DFT results

formula & symmetry & method & remark & result \\
\hline
monoclinic LiTi2O4 & P2/m, No. 10 & r2SCAN+U & One compound that might be among its lowest competing phases, Li5Ti12O24 (from the Materials Project, space group P3m1, with 123 atoms in its primitive cell), went uncalculated, so the energy above the hull may be too low & hull distance 2 meV/atom \\
hexagonal ScTi3 & P63/mmc, No. 194 & r²SCAN & - & ⟨μ_spin(Ti)⟩ including induced moments 0.15 Bohr magnetons \\